Computed values

- ordered BiI$_{0.5}$Br$_{0.5}$ in Cm, no. 8, +4.5% shear strain between [100] and [010]: PBE+D3(BJ) calculated lowest direct bandgap 0.402 eV [measured: BiI0.5Br0.5 (alloy, C2/m): band gap = 0.1 eV (77 K, laser ARPES on cleaved)]
- B1 Ga1 In2 N4 in Cm, no. 8: HSE06@PBE calculated lowest direct bandgap 1.256 eV